Simulation summary

Task: estimate the HSE06 result for rhombohedral CaTlF$_3$ (space group R3m, no. 160).
Answer: average volume per atom 18.2 Å3/atom

Q: What does MACE-MPA-0 (machine-learned potential) give for tetragonal ruthenium disulfide (RuS$_2$) (space group P4$_2$/mnm, no. 136)?
A: The average volume per atom is 17.5 Å3/atom.
Experiment gives RuS2 (Pa-3) a volume of 14.72 Å³/atom (diffraction).